Simulation summary

## trigonal Sr(SH)₂ (P3̄m1)
r²SCAN+rVV10 shifted to the HSE06 gap results
refractive index at 589 nm (across c): 1.87
refractive index at 589 nm (along c): 1.84

## orthorhombic Ca₅Al₂P₆ (Pbam), P-site Si (Si_P), Wyckoff site 4h, x = 0.01, y = 0.41, z = 0.5
r²SCAN with HSE06 band edges results
emission width at 300 K (hole capture at charge -1): 0.27 eV

## tetragonal Ba₂YNbO₆ (I4/m), conduction electrons
HSE06 with spin–orbit coupling results
highest power factor over relaxation time (300 K): 33 ×10¹⁰ W/(m K² s)
highest power factor over relaxation time (600 K): 70 ×10¹⁰ W/(m K² s)
highest power factor over relaxation time (900 K): 100 ×10¹⁰ W/(m K² s)

## hexagonal Mg₂Cr₃O₈ (P6₃mc)
r²SCAN+U results
formation energy: -2.4 eV/atom

## monoclinic Ca₃CdBr₆Cl₂ (C2/m)
r²SCAN+rVV10 results
volume: 30 Å³/atom

## trigonal LaMnSbO₆ (P312)
r²SCAN+U results
mean phonon frequency (La): 117 cm-1
mean phonon frequency (Mn): 349 cm-1
mean phonon frequency (Sb): 239 cm-1
mean phonon frequency (O): 451 cm-1

## Y6RuO12 (R-3)
r2SCAN meta-GGA results
electrons per atom (filled shells, Y 4d): 1.2
band centre from the valence band top (filled shells, Y 4d): -2.51 eV
electrons per atom (filled shells, Ru 4d): 5.4
band centre from the valence band top (filled shells, Ru 4d): -4.59 eV
electrons per atom (filled shells, O 2p): 4.9
band centre from the valence band top (filled shells, O 2p): -2.07 eV

## spinel Dy₂CdS₄
r²SCAN+rVV10 shifted to the HSE06 gap results
direct absorption at 589 nm: 0.63 per μm
efficiency of an ideal solar cell 0.5 μm thick by direct absorption: 12.9 %

## rhombohedral Ti₃S₃Se₂Te (R3), under uniaxial strain of +3.6% in the [0001] direction
rVV10 results
remark: without LO-TO splitting
highest zone-center phonon: 341 cm-1

## tetragonal EuSi₂ (I4₁/amd)
DFT (PBEsol) results
resistivity at 300 K: 37 μΩ cm
experimental value: EuSi2 (I41/amd): resistivity = 37 μΩ cm (film, 56 nm, in the basal plane, 295 K, four-terminal measurement)

## monoclinic Ca₂Fe₇O₁₁ (C2/m)
r²SCAN+U results
density: 5.03 g/cm³
energy above competing phases: 13 meV/atom

## BaGa2H6 (R3m)
HSE06+D3(BJ) results
calculated band gap: 3.4 eV

## tetragonal In₂SnTe₄ (I4̄)
r²SCAN+rVV10 results
mean Bader charge (In): 0.80 e
mean Bader charge (Sn): 0.75 e
mean Bader charge (Te): -0.59 e

## rhombohedral Fe₅Co₂ (R3̄m), (0001) facet
r2SCAN meta-GGA results
surface energy: 2.8 J/m2

## tetragonal La₂RhGa₈ (P4/mmm)
r2SCAN meta-GGA results
interband ε2 (0.5 eV): 71
interband ε2 (0.75 eV): 48
interband ε2 (1 eV): 44
interband ε2 (1.25 eV): 41
interband ε2 (1.5 eV): 36
interband ε2 (2 eV): 26

## monoclinic Zn₃SiGe₂P₆ (C2)
r2SCAN meta-GGA results
lowest optical phonon at the zone centre (negative if imaginary): 103.8 cm⁻¹

## rhombohedral Eu₆SeO₁₂ (R3̄)
r2SCAN meta-GGA results
electrons per atom (filled shells, O 2p): 4.8
band centre from the valence band top (filled shells, O 2p): -2.66 eV

## cubic Nb₄O₃N (Pm3̄n)
r2SCAN meta-GGA results
bulk modulus: 263 GPa

## trigonal CrTiAsO₆ (P3̄1c)
r²SCAN+U results
formation energy: -2.2 eV/atom

## monoclinic Ba₃Au₃Zn₈ (C2/m)
r2SCAN meta-GGA results
interband ε2 (3 eV): 8.1
interband ε2 (5 eV): 4.4

## Sr2IrGe (Amm2)
r2SCAN meta-GGA results
states at Fermi level with spin-orbit coupling: 0.50 per eV per atom

## orthorhombic MgF₂ (Imma)
r2SCAN meta-GGA results
electron mass (along c): 0.67 m_e
electron mass (along b): 0.67 m_e
electron mass (along a): 0.70 m_e

## orthorhombic HgZn₂S₃ (Fdd2), conduction electrons
r²SCAN with spin–orbit coupling results
Seebeck coefficient at 900 K (doping 1e+18 per cm³): -407 μV/K
Seebeck coefficient at 900 K (doping 1e+19 per cm³): -218 μV/K
Seebeck coefficient at 900 K (doping 1e+20 per cm³): -80 μV/K

## monoclinic SnPtS₃Se (Pm)
rVV10 results
volume: 22 Å³/atom